Computed values

According to r2SCAN, Sr2GeO4 in I4/mmm (at 300 K) has a single-grain lattice thermal conductivity κl (a axis, 100 nm grain) of 6.8 W/m·K, a b-axis κph within one 100 nm crystallite of 6.8 W/m·K and a lattice thermal conductivity κL of an individual 100 nm crystallite along the c axis of 4.7 W/m·K. At the r2SCAN level, Al2 Pd5 Zn1 in I4/mmm shows a plasma frequency of 6.18 eV, a root-mean-square Fermi velocity of 7.93 ×10⁵ m/s, a ρλ of 10.8 ×10⁻¹⁶ Ω m², a lowest plasma frequency ωp of 5.61 eV, a plasma frequency along the direction where it is highest of 7.17 eV and a ρ0λ along the best axis of 8.40 ×10⁻¹⁶ Ω m². According to r²SCAN with HSE06 band edges, Al on Mg's site in CuMgVO4 in Cmcm (remark: further charges may be stable) has a number of singly occupied orbitals in the +1 charge state of 0.00 and a number of singly occupied orbitals in the 0 charge state of 1. At the r2SCAN level, Ag1 Au1 N2 Sr4 in Amm2 shows a density of states at the Fermi level with spin-orbit coupling of 0.05 per eV per atom. According to r2SCAN, Ca1 Cr1 P2 Ru1 in I-4m2 has a ratio of absorption cross-section to particle volume for a small sphere suspended in water at wavelengths of 400 to 700 nm of 15 μm²/μm³ and a ratio of absorption cross-section to particle volume for a small sphere suspended in water at wavelengths of 700 to 1350 nm of 6.0 μm²/μm³. According to r2SCAN, Bi1 Ir1 O8 Y2 in Cmmm has a lattice vibrational free energy at 50 K of 62 meV per atom, a lattice vibrational free energy at 100 K of 60 meV per atom, a lattice vibrational free energy at 200 K of 50 meV per atom, a lattice vibrational free energy at 298 K of 32 meV per atom, a lattice vibrational free energy at 600 K of -59 meV per atom and a lattice vibrational free energy at 1000 K of -237 meV per atom. According to r²SCAN shifted to the HSE06 gap, Al1 Li4 Nb1 O6 in C2 has a refractive index approximately perpendicular to (001) at a wavelength of 589 nm of 1.90, a refractive index along the b axis at 589 nm of 1.97 and a n(589 nm) at 3° from the a axis of 1.98. At the r²SCAN + spin-orbit coupling level, electrons in chalcopyrite InAlAs2 in I-42d shows a Seebeck coefficient S at T = 900 K and doping concentration 1e+18 cm⁻³ of -359 μV K⁻¹, a Seebeck coefficient S at T = 900 K and doping concentration 1e+19 cm⁻³ of -193 μV K⁻¹ and a Seebeck coefficient S at T = 900 K and doping concentration 1e+20 cm⁻³ of -160 μV K⁻¹. At the r2SCAN level, Bi1 Ni2 Si2 Ti1 in Pmmm shows a ρ of 7.53 g/cm3, an E_hull (compound itself excluded from the hull) of 204 meV per atom, a cohesive energy of 4.66 eV atom⁻¹ and a D(EF) of 0.60 per eV per atom. According to r²SCAN+D3(BJ), As1 S3 Sc1 Se1 in P1 has a calculated direct gap Eg,dir of 1.185 eV. According to r2SCAN, NbMnP in Pnma has a density of states at the Fermi level of 0.51 per eV per atom. At the PBEsol level, zinc-blende mercury selenide (remark: without LO-TO splitting) shows a highest optical phonon frequency at Γ of 125 cm^-1. In experiments on it, the highest zone-centre phonon is 132 cm⁻¹ (far-infrared reflectivity).